First-principles data

Compound; Symmetry; System; Functional; Volume [Å³ per atom]; lab value
SrMg2Pt; Cmcm; -; r2SCAN meta-GGA; 24.9; -
Pb1 Sb2 Te4; R-3m; -; vdW-DF-cx; 32.4; -
Mo0.5Ge0.5O2; P42/mnm; random alloy; r²SCAN+U; 10.4; -
γ-eucryptite (LiAlSiO4); Pc; -; r2SCAN meta-GGA; 11.5; volume 11.67 Å³/atom (diffraction)
Ag2 S3 Sb1; Immm; -; r2SCAN meta-GGA; 19.9; -
As3 Cs3 In2; C2/m; -; r²SCAN+rVV10; 37.2; -
Li5 Sb1 Se4; Immm; -; r2SCAN meta-GGA; 21.3; -
N8 Sc5 Ti3; R-3m; -; r2SCAN meta-GGA; 10.5; -
In1 Pd8 Sb2; Cm; -; r2SCAN meta-GGA; 17.0; -
Al1 La1 O6 W1; P312; -; r2SCAN meta-GGA; 12.8; -
Hg2 Se1 Te1; Pmn2_1; -; Stillinger-Weber (force field); 30.8; -
L21 Co2FeSi; -; -2.4% axial strain in the [001] direction; MACE-MPA-0 (machine-learned potential); 11.0; -
Ti3InAl2; P4/mmm; -; r²SCAN+D3(BJ)-ATM; 16.8; -
BeZn3S4; I-42m; -; DFT (PBEsol); 17.8; -
Ru2 Sc3 Zn1; P-3m1; -; r2SCAN meta-GGA; 16.9; -
Ag1 Al2 Y1; Cmcm; -; r2SCAN meta-GGA; 19.7; -
Ba1 Pd2 Sn2; C2/m; +1.6% axial strain in the [100] direction; r2SCAN meta-GGA; 25.5; -
Ag4 F12 Sr1; Im-3m; -; r2SCAN meta-GGA; 17.1; -
C1 Ca2 Ge2 Os2; C2/m; -; DFT (PBEsol); 17.8; -
Bi2 Ga1 Te1; P4/mmm; -; r²SCAN+rVV10; 30.3; -
C6H8FNO2; P212121; -; r²SCAN+rVV10; 7.8; volume 8.22 Å³/atom (150 K, diffraction)
alpha-ZrNCl; Pmmn; -; r²SCAN+rVV10; 19.6; ZrNCl (R-3m): volume 17.29 Å³/atom (diffraction)
Ni3 Rh2; Immm; -; PET-OMat-S (machine-learned potential); 12.2; -
Tl3WBr8; Cmc21; -; r²SCAN+U+rVV10; 31.7; -
La4 O22 Si4 Ti5; C2/m; -; r²SCANh; 12.1; -
PdAg3H; P4/mmm; -; r2SCAN meta-GGA; 14.1; -
Ba3 Hf2 O9 Sc1; P-3m1; -; r2SCAN meta-GGA; 14.6; -
KZrO3; C2/m; -; DFT (PBEsol); 14.3; -
Ba1 O1; P6_3/mmc; -; r²SCAN+rVV10; 24.6; -
Cs2Pd2NpSe4; C2/m; -; r²SCAN+rVV10; 28.4; -
Ba1 Cl8 Hg1 Sn2; P-1; -; r²SCAN+rVV10; 29.2; -
Cs8 I1 In11; R-3c; -; r²SCAN+rVV10; 43.8; -